Calculated properties

CaPbBr<sub>4</sub> (P2<sub>1</sub>2<sub>1</sub>2)
functional: optB86b-vdW
mean atomic volume: 34.2 A^3/atom

TiMoN (R3m)
functional: RPBE
mean atomic volume: 12.5 A^3/atom

CaPd (Cmcm)
functional: r2SCAN
mean atomic volume: 23.2 A^3/atom

chalcopyrite CuGaSe2 (I-42d)
functional: PBE
mean atomic volume: 22.6 A^3/atom
experiment: volume = 21.76 Å³/atom (293 K, diffraction)